First-principles data

At the HSE06+BSE level, yellow HgI$_{2}$ (space group #36) (at 1 GPa) shows an exciton binding energy (lowest direct state) of 0.440 eV. Experimentally, HgI2 (red tetragonal, P42/nmc) at ambient pressure has an exciton binding energy of 0.029 eV (single crystal, absorption spectrum exciton series).
According to HSE06+BSE, trigonal BaZrSb$_{2}$O$_{8}$ (space group #164) has an exciton binding energy (lowest direct state) of 1.281 eV, a photon energy of the first optically allowed exciton resonance of 3.182 eV and a refractive index at 589 nm including excitonic effects of 1.947.
According to HSE06+BSE, ZnTlN3O6 (space group R3) has an exciton binding energy (lowest direct state) of 2.268 eV and a photon energy of the first optically allowed exciton resonance of 3.164 eV.
At the G0W0+BSE level, trigonal Sc$_{2}$O$_{2}$S (space group #164) (-1.5% uniaxial strain along [0001]) shows an exciton binding energy (lowest direct state) of 0.309 eV and a refractive index at 589 nm including excitonic effects of 2.375.
According to HSE06+BSE, cubic Cs$_{3}$SO$_{4}$H (space group #215) has an exciton binding energy (lowest direct state) of 0.911 eV, a photon energy of the first optically allowed exciton resonance of 3.319 eV and a refractive index at 589 nm including excitonic effects of 1.692.
According to G0W0+BSE, hexagonal Ba$_{3}$BPO$_{3}$ (space group #194) has an exciton binding energy (lowest direct state) of 0.532 eV and a refractive index at 589 nm including excitonic effects of 2.267.
At the HSE06+BSE level, trigonal RbAgSiCl$_{6}$ (space group #149) (at 2 GPa) shows an exciton binding energy (lowest direct state) of 1.269 eV, a R(589 nm) of 8.994 % and a 589 nm refractive index of 1.857.
According to HSE06+BSE, α-V$_{2}$O$_{5}$ (space group #59) (-0.5% biaxial strain in the (001) plane) has an exciton binding energy (lowest direct state) of 1.220 eV and a photon energy of the first optically allowed exciton resonance of 2.983 eV.
At the HSE06+BSE level, tetragonal Li$_{3}$PO$_{4}$ (space group #121) shows an exciton binding energy (lowest direct state) of 1.573 eV, a photon energy of the first optically allowed exciton resonance of 7.878 eV and a refractive index at 589 nm including excitonic effects of 1.643. Experiment gives Li3PO4 (Pmn21) a refractive index of 1.567 (at 589 nm, greatest principal value, optical mineralogy).
According to HSE06+BSE, orthorhombic MgVO$_{3}$ (space group #63) (-3% uniaxial strain along [001], other dimensions held) has an exciton binding energy (lowest direct state) of 3.320 eV and a photon energy of the first optically allowed exciton resonance of 2.908 eV.
At the G0W0+BSE level, rhombohedral ZnPbF$_{6}$ (space group #148) (+1% uniaxial strain along [1-100]) shows an exciton binding energy (lowest direct state) of 1.000 eV and a refractive index at 589 nm including excitonic effects of 1.582.
According to HSE06+BSE, orthorhombic AgH$_{2}$OCl (space group #51) has an exciton binding energy (lowest direct state) of 0.565 eV.
According to HSE06+BSE, monoclinic Cs$_{2}$HfF$_{4}$Br$_{2}$ (space group #12) (+3% biaxial strain in the (001) plane, other dimensions held) has an exciton binding energy (lowest direct state) of 1.990 eV, a photon energy of the first optically allowed exciton resonance of 4.538 eV and a refractive index at 589 nm including excitonic effects of 1.695.
According to HSE06+BSE, monoclinic Hf$_{3}$TiO$_{8}$ (space group #12) (-2.4% biaxial strain in the (001) plane, other dimensions held) has an exciton binding energy (lowest direct state) of 0.502 eV and a refractive index at 589 nm including excitonic effects of 2.297.
At the HSE06+BSE level, wolframite-type MgWO4 (space group P2/c) (-1.5% uniaxial strain along [010], other dimensions held) shows an exciton binding energy (lowest direct state) of 1.153 eV, a photon energy of the first optically allowed exciton resonance of 4.056 eV and a refractive index at 589 nm including excitonic effects of 2.199. In experiments on unstrained MgWO4 (P2/c), the refractive index is 2.0478 (at 633 nm, middle principal value, prism coupler).
According to HSE06+BSE, trigonal BeSe (space group #164) has an exciton binding energy (lowest direct state) of 0.602 eV, a photon energy of the first optically allowed exciton resonance of 4.837 eV and a refractive index at 589 nm including excitonic effects of 2.465.
According to HSE06+BSE, tetragonal BaF$_{2}$ (space group #129) has an exciton binding energy (lowest direct state) of 1.164 eV, a photon energy of the first optically allowed exciton resonance of 7.316 eV and a refractive index at 589 nm including excitonic effects of 1.641. When BaF2 (Fm-3m) is measured, the refractive index is 1.47 (nominal over transparency range).
According to HSE06+BSE, N (space group P63/mmc) (at 1 GPa) has an exciton binding energy (lowest direct state) of 5.497 eV, a photon energy of the first optically allowed exciton resonance of 7.327 eV and a refractive index at 589 nm including excitonic effects of 1.436. Measurements on N2 (solid) at ambient pressure find a refractive index of 1.22 (4 K).
According to HSE06+BSE, CF$_{4}$ phase II (at 6 GPa) has an exciton binding energy (lowest direct state) of 3.391 eV, a photon energy of the first optically allowed exciton resonance of 10.31 eV and a refractive index at 589 nm including excitonic effects of 1.416.
At the HSE06+BSE level, BaSiF6 (space group R-3m) (+1% uniaxial strain along [0001]) shows an exciton binding energy (lowest direct state) of 1.633 eV and a refractive index at 589 nm including excitonic effects of 1.515.
According to G0W0+BSE, monoclinic AlNbO$_{4}$ (space group #12) has an exciton binding energy (lowest direct state) of 1.105 eV, a photon energy of the first optically allowed exciton resonance of 5.511 eV and a refractive index at 589 nm including excitonic effects of 1.984.
According to HSE06+BSE, rhombohedral MgSnF$_{6}$ (space group #148) has an exciton binding energy (lowest direct state) of 2.793 eV, a photon energy of the first optically allowed exciton resonance of 5.300 eV and a refractive index at 589 nm including excitonic effects of 1.428.
According to G0W0+BSE, rhombohedral MgCN$_{2}$ (space group #166) (+1% uniaxial strain along [0001], other dimensions held) has an exciton binding energy (lowest direct state) of 1.529 eV and a refractive index at 589 nm including excitonic effects of 1.813.